Simulation summary

| formula | symmetry | system | method | remark | result | measured |
|---|---|---|---|---|---|---|
| B2 IrAl | Pm-3m | -1% biaxial strain in the (001) plane | DFT (PBEsol) | doubtful | mean Fermi velocity 3.647 10⁵ m/s | - |
| lanthanum oxybromide (LaOBr) | P4/nmm | - | r2SCAN+D3 | - | volume 21.3 Å³/atom | volume 21.07 Å³/atom (diffraction) |
| Ta<sub>2</sub>HfC<sub>3</sub> | I4/mmm | on the lattice of Ta2NbC3 | r2SCAN meta-GGA | - | density of states within about 0.2 eV of the Fermi level 0.266 states/eV per atom; Drude plasma energy (mean over directions) 7.043 eV; Drude plasma energy (in the basal plane) 6.910 eV; Drude plasma energy (along c) 7.301 eV; resistivity times mean free path, ρλ (mean over directions) 9.064 10⁻¹⁶ Ω m²; resistivity times mean free path, ρλ (in the basal plane) 9.334 10⁻¹⁶ Ω m² | - |
| D019 Ti<sub>3</sub>Sn | - | +3% shear strain between [11-20] and [0001] | DFT (PBE) | - | density of states within about 0.2 eV of the Fermi level 1.035 states/eV per atom | - |
| Cs<sub>2</sub>NaAsI<sub>6</sub> | Fm-3m | - | a fit to the RPA's screening (on r2SCAN's bands) | - | inverse range of the screening 1.11 Å⁻¹ | - |
| SiGe | Iba2 | - | DFT (PBEsol) | - | calculated band gap 0.00 eV | Si0.5Ge0.5 (alloy, amorphous): optical gap 1.45 eV (film, hydrogenated a-Si,Ge:H, about 50 at.% Ge, glow discharge, Tauc plot) |
| VWCN | P3m1 | - | DFT (PBEsol) | - | density of states within about 0.2 eV of the Fermi level 0.200 states/eV per atom; mean Fermi velocity 2.878 10⁵ m/s; shear modulus (Hill average) 270.8 GPa; Young's modulus (Hill average) 652.5 GPa; elastic constant C11 690.4 GPa; elastic constant C12 219.7 GPa | - |
| MgAgZn | Imma | - | r2SCAN meta-GGA | - | density 6.29 g/cm³; cohesive energy 2.19 eV/atom; states at Fermi level 0.254 per eV per atom | - |
| iron (Fe) | Fm-3m | - | PET-OMAD-S (machine-learned potential) | - | shear modulus (Hill average) 197.7 GPa; Young's modulus (Hill average) 486.3 GPa; elastic constant C11 493.4 GPa; elastic constant C12 203.8 GPa; elastic constant C44 243.5 GPa; Poisson's ratio (Hill average) 0.230 | Fe (Im-3m): shear modulus 80 GPa (99.9+% purity), Young's modulus 197 GPa (298 K), Poisson's ratio 0.3 (polycrystalline average) |
| Zr<sub>2</sub>TaSbN<sub>4</sub> | P-6m2 | - | PW91 | - | formation energy -0.88 eV/atom | - |
| iron mononitride (FeN) | F-43m | double counting: following, kelvin: 600 | PBEsol+DMFT at 600 K | - | magnetic ions' share of the states at the poorer edge of the gap by DMFT, taken as 0 if there is no gap or a wide band sets it 58 % | - |
| BaHfO2 | R3m | - | r2SCAN meta-GGA | doubtful: the gap is so narrow that the bands may be crossed or inverted | calculated band gap 0.13 eV | - |
| GaSe containing 10^17.8 Be atoms/cm³, grown at 900 °C and anion richness 1 (0 = anion-poor, 1 = anion-rich) | - | - | r2SCAN | - | log10 of the holes per cm³ 16.93; log10 of the solubility per cm³ 18.32; supersaturation -0.188 eV | - |
| Cs<sub>2</sub>PdClF<sub>5</sub> | I4mm | - | r2SCAN meta-GGA | - | volume 21.8 Å³/atom | - |
| Ba<sub>3</sub>Sr<sub>2</sub>Cr<sub>5</sub>O<sub>15</sub> | Cmmm | - | PBE+U | - | lattice constant a 5.598 Å; lattice constant b 27.96 Å; lattice constant c 3.906 Å | - |
| Pt<sub>3</sub>CdIn<sub>2</sub> | P6/mmm | - | phonons alone in r2SCAN, at 300 K | - | mean free path of electrons at 300 K in r2SCAN 15.0 nm | - |
| Be3BC | R-3m | - | r2SCAN meta-GGA | - | bulk modulus 199 GPa | - |
| Ti<sub>3</sub>Ta<sub>3</sub>Al<sub>2</sub> | R32 | - | DFT (PBEsol) | - | density of states within about 0.2 eV of the Fermi level 1.391 states/eV per atom; shear modulus (Hill average) 54.17 GPa; Young's modulus (Hill average) 145.1 GPa; elastic constant C11 219.9 GPa; elastic constant C12 111.7 GPa; elastic constant C13 123.2 GPa | - |
| cesium scandium indium fluoride (Cs₂ScInF₆) | #225 | (110) face, 6.7 Å film | DFT (PBE) | - | mean distance to the nearest neighbour 2.256 Å; distance between the film's outermost nuclei 5.028 Å; shortest distance between two atoms 1.968 Å | - |
| Heusler LuPd<sub>2</sub>Sn | - | - | optB88-vdW | - | bulk modulus 117 GPa | - |
| LiCeOs<sub>2</sub>B<sub>8</sub> | Amm2 | - | r2SCAN meta-GGA | - | density 8.50 g/cm³; energy above competing phases 73 meV/atom; cohesive energy 6.30 eV/atom; states at Fermi level 0.21 per eV per atom | - |
| CdSnCl<sub>4</sub> | C2/m | 2D slab, 2 layers | DFT-LDA | - | cleavage energy 0.16 J/m2 | - |
| LiRuO2F2 | I41md | - | r2SCAN meta-GGA | - | density 4.79 g/cm³; energy above competing phases -16 meV/atom; cohesive energy 4.52 eV/atom | - |
| NaScW<sub>2</sub>O<sub>8</sub> | C2/c | - | r2SCAN, harmonic | - | lowest optical phonon at Γ (negative if imaginary) by r2SCAN 43 cm⁻¹; highest phonon at Γ without the LO shift by r2SCAN 942 cm⁻¹; lowest phonon among the waves that double the cell (negative if imaginary) by r2SCAN -30 cm⁻¹; most imaginary phonon (negative, or 0 if there is none) by r2SCAN -30 cm⁻¹; top of the phonon spectrum by r2SCAN 960 cm⁻¹ | - |
| Sr<sub>2</sub>PbSe<sub>3</sub> | I4/mmm | - | r2SCAN+rVV10 | - | calculated band gap 1.56 eV | - |
| CrB<sub>3</sub>O<sub>6</sub> | Ibam | - | DFT (PBE) | - | formation energy -2.26 eV/atom | - |
| MoSSe | Cm | 2D slab, 2 layers | PBE+D3(BJ) | - | cleavage energy 0.55 J/m2 | - |
| CuZn<sub>3</sub> | P6<sub>3</sub>/mmc | - | r2SCAN meta-GGA | - | density 8.22 g/cm³; energy above competing phases -3 meV/atom; cohesive energy 2.17 eV/atom; states at Fermi level 0.20 per eV per atom | - |
| Mg<sub>6</sub>SbPN<sub>2</sub> | P4/mmm | carriers: electrons | a model fitted to full electron-phonon transport (PBEsol, on bands fitted to HSE06's) | - | best power factor with electrons, as a mean over directions, by a model fitted to full matrix elements 26 μW/(cm K²) | - |
| La2Rh3Si5 | Ibam | - | r2SCAN meta-GGA | - | density 6.90 g/cm³; energy above competing phases -1 meV/atom; cohesive energy 5.75 eV/atom; states at Fermi level 0.49 per eV per atom | - |
| HfAuCd | P-62m | - | r2SCAN meta-GGA | - | bulk modulus 128 GPa | - |
| antiperovskite Sc<sub>3</sub>AlC | Pm-3m | - | r2SCAN meta-GGA | - | density 3.16 g/cm³; energy above competing phases -159 meV/atom; cohesive energy 5.35 eV/atom; states at Fermi level 0.09 per eV per atom | - |